DFT results

We ran r2SCAN meta-GGA on monoclinic FePtSb4 (space group P2/m, monoclinic) and found that its N(EF) is 0.23 per eV per atom. We ran r2SCAN+rVV10 on monoclinic Cl2RuTe8 (space group C2/c, monoclinic) and found that its formation energy is -0.29 eV/atom. We ran r2SCAN+rVV10 shifted to the HSE06 gap on rhombohedral CdSeTeZn (space group R3m, rhombohedral) and found that its long-wavelength limit of the optical refractive index n∞ is 2.69, its optical permittivity ε_opt is 7.22, its 589 nm refractive index is 2.82, its static electronic birefringence is 0.034, its birefringence at a wavelength of 589 nm is 0.183 and its photon energy at which the direct absorption coefficient reaches 1 μm⁻¹ is 0.85 eV. When monoclinic Na3SbSc2Se6 (space group C2/m, monoclinic) is calculated with r2SCAN meta-GGA, the conduction-band effective mass at 11° from [101] is 1.2 m_0, the conduction-band effective mass at 14° from [10−1] is 1.8 m_0 and the electron effective mass along the b axis is 1.9 m_0. We ran r2SCAN meta-GGA on monoclinic CuLaS3Sn (space group P21/m, monoclinic) and found that its energy above the ground-state hull is 77 meV atom⁻¹, its atomisation energy per atom is 4.55 eV/atom, its calculated density is 4.66 g/cc and its heat of formation with spin-orbit effects included is -1.222 eV/atom. When tetragonal GeLa2Na2O10Ti2 (space group I4/mmm, tetragonal) is calculated with r2SCAN meta-GGA, the calculated density is 5.23 g/cc, the signed distance to the hull of all other phases (positive above) is 19 meV atom⁻¹ and the atomisation energy per atom is 6.07 eV/atom. We ran r2SCAN meta-GGA on a HfPd3/AlGaN2(0001) stack and found that its areal energy density of the interface is 1.61 J m⁻². We ran HSE06+BSE on rhombohedral Cl6LiNa2Rh (space group R3, rhombohedral) (+1.6% axial strain in the [0001] direction) and found that its energy of the lowest optically active exciton is 2.933 eV. We ran HSE06 with spin–orbit coupling on conduction electrons in orthorhombic Hg3S2Se (space group Cmc21, orthorhombic) and found that its (PF/τ)_max (300 K) is 0.64 ×10¹⁰ W/(m K² s), its (PF/τ)_max (600 K) is 1.9 ×10¹⁰ W/(m K² s) and its (PF/τ)_max (900 K) is 3.8 ×10¹⁰ W/(m K² s). When monoclinic Au2Bi2Cs3K (space group Pm, monoclinic) is calculated with r2SCAN+rVV10, the electron effective mass mn* (density of states) is 0.31 m_0, the CB effective density of states at 300 K is 4.3e+18 cm^-3, the energy of the next conduction band above the lowest one is 0.33 eV, the mh is 2.1 m_0, the mh* (DOS) is 2.1 m_0 and the valence band effective density of states Nv at 300 K is 7.8e+19 cm^-3. We ran r2SCAN meta-GGA on monoclinic AgF4Pd (space group C2/m, monoclinic) and found that its minimum Pd–F interatomic distance is 1.96 angstrom and its minimum Ag–F interatomic distance is 2.35 angstrom. We ran r2SCAN+rVV10 on a (110)-oriented surface of cubic AgBi3PbTe3 (space group Pm-3m, cubic) (remark: perhaps lowered by a distortion) and found that its γ_surf is 0.46 J m⁻². We ran r2SCAN meta-GGA on Ca2Rh2Zn15 (space group R-3m) and found that its Im ε_inter at ħω = 3 eV is 11 and its Im ε_inter at ħω = 5 eV is 5.9. We ran r2SCAN meta-GGA on monoclinic H10Mg3Sr2 (space group C2/m, monoclinic) and found that its minimum Mg–H interatomic distance is 1.88 angstrom and its minimum Sr–H interatomic distance is 2.46 angstrom. We ran r2SCAN meta-GGA on trigonal F6InTl (space group P-31c, trigonal) and found that its formation energy is -2.38 eV/atom. We ran r2SCAN+rVV10 on Fm-3m Pt(111) on R-3m RbLaO2(0001) and found that its smallest cross-interface atomic separation is 3.35 angstrom and its interface dipole potential is 4.03 eV. When Sc2Cr3N6 (space group P63/mcm) is calculated with r2SCAN meta-GGA, the calculated E_gap is 0.00 eV. We ran r2SCAN meta-GGA on Te on the Si site (Te_Si) in amorphous SiO2 (site-averaged) (remark: the same calculation in HSE06 failed its lab check; a learned potential made the glass) and found that its transition level ε(+/2+) measured from the VBM is -0.63 eV, its transition level ε(0/+) measured from the VBM is 0.43 eV and its transition level ε(-/0) measured from the VBM is 4.84 eV. When Mg3SeS2 (space group P-3m1) (temperature: 300, mass of: Se, mass: 32.1) is calculated with Boltzmann equation in r2SCAN, with Se's mass set to 32.1, the wave-like tunneling fraction of the lattice thermal conductivity at 300 K from the Boltzmann transport equation in r2SCAN with the mass of one element altered is 5.00 %, the 4-phonon to total scattering rate ratio τ_4ph⁻¹/τ_tot⁻¹ for heat-carrying modes with one element's mass rescaled (phonon BTE, r2SCAN, 300 K) is 19.0 %, the Λ50 at 300 K (phonon BTE, r2SCAN, mass of one element changed) is 13.3 nm, the r2SCAN phonon thermal conductivity in the a direction at 300 K from Boltzmann transport theory with one element's mass artificially altered is 9.14 W/m-K, the κL along b at 300 K (r2SCAN, phonon BTE, modified mass for one element) is 9.14 W/m-K and the κph ∥ c (300 K, phonon BTE, DFT-r2SCAN, modified mass for one element) is 9.91 W/m-K. We ran r2SCAN meta-GGA on ThSi2-type yttrium disilicide and found that its real part of the dielectric function at 633 nm is -12 and its imaginary relative permittivity (2nk) at 633 nm is 21. When tetragonal BaBi4Ti4O15 (barium bismuth titanate) (space group I4/mmm, tetragonal) is calculated with r2SCAN meta-GGA, the formation energy is -2.47 eV/atom. We ran r2SCAN meta-GGA on rhombohedral C2Nb2Zr (space group R-3m, rhombohedral) and found that its net magnetic moment μ is 0.00 Bohr magnetons per atom. When orthorhombic BaCaPb (space group Pnma, orthorhombic) is calculated with r2SCAN with spin–orbit coupling (remark: The undoped crystal's own electrons and holes change the coefficient by 10 μV/K or more up to 10¹⁹ per cm³ at 600 K and up to 10²⁰ at 900 K, and the second set's often at heavier doping and lower temperature too. Those values, of which some even have their sign reversed, hang on the gap, and on giving electrons and holes the same relaxation time. r2SCAN usually makes a gap too narrow), the ratio of a-axis electrical conductivity to relaxation time at 300 K without doping is 0.0040 ×10¹⁸ per Ω m s, the ratio of a-axis electrical conductivity to relaxation time at 600 K without doping is 0.19 ×10¹⁸ per Ω m s, the ratio of a-axis electrical conductivity to relaxation time at 900 K without doping is 0.84 ×10¹⁸ per Ω m s, the σb/τ (undoped, 300 K) is 0.013 ×10¹⁸ per Ω m s, the σb/τ (undoped, 600 K) is 0.63 ×10¹⁸ per Ω m s and the σb/τ (undoped, 900 K) is 2.6 ×10¹⁸ per Ω m s. When orthorhombic C2GaMn4 (space group Cmcm, orthorhombic) is calculated with r2SCAN meta-GGA, the minimum Mn–C interatomic distance is 1.95 angstrom and the minimum Mn–Ga interatomic distance is 2.51 angstrom. We ran DFT (PBEsol) on Pb12S10TeSe (space group C2/m) (remark: doubtful: the gap is so narrow that the bands may be inverted) and found that its orientationally averaged effective hole mass (harmonic average) is 0.103 m_0. When monoclinic BCu2S3 (space group Cc, monoclinic) (calculated at 300 K) is calculated with r2SCAN meta-GGA, the cubic anharmonic force as a percentage of the harmonic force at classical thermal displacements is 18, the percentage of the inverse lifetime of heat-carrying phonons due to four-phonon collisions is 8 and the off-diagonal contribution to lattice thermal conductivity in percent is 2. When triclinic Fe3S4 (triiron tetrasulfide) (space group P-1, triclinic) is calculated with r2SCAN meta-GGA, the saturation magnetic polarisation Js is 0.34 T and the spin polarisation P(EF) is -21 %. Measurements on Fe3S4 (Fd-3m) find a net moment of 0.534 μB/atom (at 5 K, from the saturation magnetisation, on a powder of microcrystals). We ran r2SCAN meta-GGA on tetragonal Ir5Ru4Zn (space group P4/mmm, tetragonal) and found that its bulk modulus is 314 GPa. When In5S5Cl (space group P21/m) is calculated with r2SCAN meta-GGA, the formation energy is -0.79 eV/atom. When a (100)-oriented surface of tetragonal BHf5N4 (space group I4/m, tetragonal) is calculated with r2SCAN meta-GGA, the γ_surf is 2.18 J m⁻². We ran r2SCAN meta-GGA on Ca2Pd2Pt4P (space group I4/mmm) and found that its bulk resistivity times mean free path along the axis where the product is largest is 23.8 ×10⁻¹⁶ Ω m². We ran r2SCAN meta-GGA on orthorhombic Ga4Ir3Ru (space group Pmmm, orthorhombic) and found that its density of states at the Fermi energy including spin-orbit interaction is 0.18 per eV per atom.